First-principles data

1. Ti2FeNiIr2Al2 [P-4m2]: r²SCAN ρ 10 g cm⁻³
2. amorphous Sb33Ge5Te62: r2SCAN+rVV10 (remark: a learned potential made the glass) constant-volume specific heat (harmonic approximation, 100 K) 0.171 J/(g K), constant-volume specific heat (harmonic approximation, 150 K) 0.187 J/(g K), constant-volume specific heat (harmonic approximation, 200 K) 0.194 J/(g K), constant-volume specific heat (harmonic approximation, 250 K) 0.197 J/(g K), constant-volume specific heat (harmonic approximation, 300 K) 0.199 J/(g K), constant-volume specific heat (harmonic approximation, 400 K) 0.200 J/(g K)
3. Mg6SiO8 [Fm-3m]: GGA-PBEsol (remark: without LO-TO splitting) ω_max(Γ) 646 cm⁻¹
4. C17H14CuN3S [P-1]: r2SCAN+rVV10 heat of formation 0.04 eV/atom
5. Sn(100) bonded to MgSiN2(100) (β-NaFeO2 structure): r2SCAN+rVV10 (remark: this method failed its lab check) reversible work per unit area to separate the interface into two free surfaces 1.21 J/m², Wad (capped at 2γ_metal) 1.19 J/m², contact angle θ 0 deg
6. La3RhPt2In3 (10-10) [P-62m], film thickness 6.6 Å: r2SCAN+SOC theoretical band-gap energy 0.00 eV
7. BaSrPBr [R3m]: r2SCAN+rVV10 average electron effective mass 0.48 m0
8. CrPO4 [Pnma]: r2SCAN+U Cr-site Vzz -5.09 ×10²¹ V/m², electric field gradient asymmetry η at the chromium nucleus 0.12, magnitude of CQ(Cr) 18.5 MHz, highest nuclear quadrupole resonance frequency of chromium 9.26 MHz, P-site Vzz 2.84 ×10²¹ V/m², electric field gradient asymmetry η at the phosphorus nucleus 0.95
9. RbYGeSe3 [P21/m]: r2SCAN+rVV10 shifted to the HSE06 gap theoretical offset of the absorption onset above the band gap 0.14 eV, optical absorption edge at 10 μm⁻¹ (direct transitions only) 2.28 eV, α_direct at λ = 589 nm 2.8 per μm, ideal solar conversion efficiency of a 0.5 micron thick PV cell without phonon-assisted absorption 25.9 %
10. half-Heusler ScPdSb [F-43m]: r²SCAN (remark: signs depend on the cell's orientation) d14 coefficient for second-harmonic generation -216 pm/V
11. alpha-Al2O3 [R-3c], C on Al's site next to Ga on Al's site: r²SCAN (remark: C_Al–Ga_Al(-5) can rearrange into a lower defect; C_Al–Ga_Al(-5) has rearranged away from the named sites; the host may rearrange around C_Al–Ga_Al(-5); some electrons of C_Al–Ga_Al(-5) may be the host's own; C_Al–Ga_Al(-5) may not be converged; the host may rearrange around C_Al(-3); some electrons of Ga_Al(-2) may be the host's own) association energy (C_{Al}^{-3} + Ga_{Al}^{-2} -> (C_{Al}-Ga_{Al})^{-5}, positive means attraction) 1.48 eV
12. BaIn2Ga4 [Immm]: r²SCAN heat of formation -0.33 eV/atom
13. SrIr2 [P63/mmc]: r²SCAN ε″ (interband, 3 eV) 13, ε″ (interband, 5 eV) 6.6
14. IrCuO4 [Cmmm]: DFT-LDA (remark: doubtful) heat of formation -0.94 eV/atom
15. AlB2-type MgB2 [P6/mmm]: HSE06+SOC Sa (undoped, 300 K) 3 μV/K, Sa (undoped, 600 K) 7 μV/K, Sa (undoped, 900 K) 10 μV/K, intrinsic Seebeck coefficient along the c axis at 300 K 1 μV/K, intrinsic Seebeck coefficient along the c axis at 600 K 3 μV/K, intrinsic Seebeck coefficient along the c axis at 900 K 4 μV/K
16. YScO3(110) [Pnma] deposited on Sb2TeSe2(0001) [R3m]: r2SCAN+rVV10 work per unit area to separate the interface into two free surfaces 0.353 J/m², shortest interatomic distance across the interface 3.11 Å
17. NiPt2F11 [Ibam]: HSE theoretical Eg^dir 0.20 eV
18. ScGa2Al2 [I4/mmm]: GGA-PBEsol (remark: doubtful: two programs disagree under PBEsol) near-Fermi-level density of states (DOS, window half-width ≈ 0.2 eV) 0.461 states/eV per atom
19. ScNi4Si [Cmmm]: r²SCAN Fermi-level DOS projected onto Sc 3d orbitals (per eV per Sc atom) 0.51, Fermi-level DOS projected onto Ni 3d orbitals (per eV per Ni atom) 0.55, Fermi-level DOS projected onto Si 3p orbitals (per eV per Si atom) 0.39
20. Hf2TaSi2 [P4/mbm]: OFR2 V/N 16.9 A^3/atom
21. C18H32MnN2O8P2 [P-1]: r2SCAN+rVV10 and HSE06 vibrational frequency with the highest IR intensity 2735 cm⁻¹, highest infrared intensity among the vibrational modes 7499 km/mol, IR intensity summed over all modes 23448 km/mol, highest infrared-active longitudinal optical mode frequency 3532 cm⁻¹
22. CuAu-ordered copper aluminum disulfide, Va_{S}: r2SCAN with HSE06 band edges (+2/0) defect level above the top of the valence band 0.39 eV, (+2/0) defect level below the bottom of the conduction band 2.37 eV, (0/-1) defect level above the top of the valence band 1.74 eV, (0/-1) defect level below the bottom of the conduction band 1.02 eV
23. TiCu2 (10-10) [P63/mmc], film thickness 4.2 Å: EAM (force field) surface energy σ 1.68 J/m²
24. Ga3N2O2F11 [C2/c]: r2SCANh theoretical band-gap energy 4.67 eV
25. Hf3Ni2Rh [Cmmm]: r²SCAN wavelength at the reflectance minimum 430 nm, reflectivity at the dip 39 %
26. Th4Ge3N2 (10-1) [C2/m]: r²SCAN surface energy σ 1.12 J/m²
27. Sc3AgO [I4/mcm]: r2SCAN+rVV10 heat of formation -1.50 eV/atom
28. EuMg2H6 [P4/mmm]: r²SCAN CIE L* 44, CIELAB a* 0.00, yellowness (b*) 6, CIELAB chroma C* 6
29. Sr3AlO [Pm-3m]: r2SCAN+rVV10 Drude plasma frequency 2.09 eV, square root of the mean-square Fermi velocity 3.46 ×10⁵ m/s, bulk resistivity × electron mean free path 43.7 ×10⁻¹⁶ Ω m²
30. amorphous Si65B21Mg14 oxide: r2SCAN+rVV10 (remark: a learned potential made the glass) mass density 2.250 g cm⁻³, Young's modulus of elasticity 57.828 GPa, mean cationic coordination number ⟨CN⟩ 3.868, bond length (mean) 1.641 Å, ΔE_form -2.867 eV/atom
31. BaZn3Ga2 [C2/m]: r²SCAN 400–700 nm absorption cross section per volume of a sphere in water in the small-particle limit 9.6 μm²/μm³, 700–1350 nm absorption cross section per volume of a sphere in water in the small-particle limit 4.0 μm²/μm³
32. calcium pyroborate [P21/c]: r²SCAN V/N 11.8 A^3/atom [observed: volume 12.04 Å³/atom (diffraction)]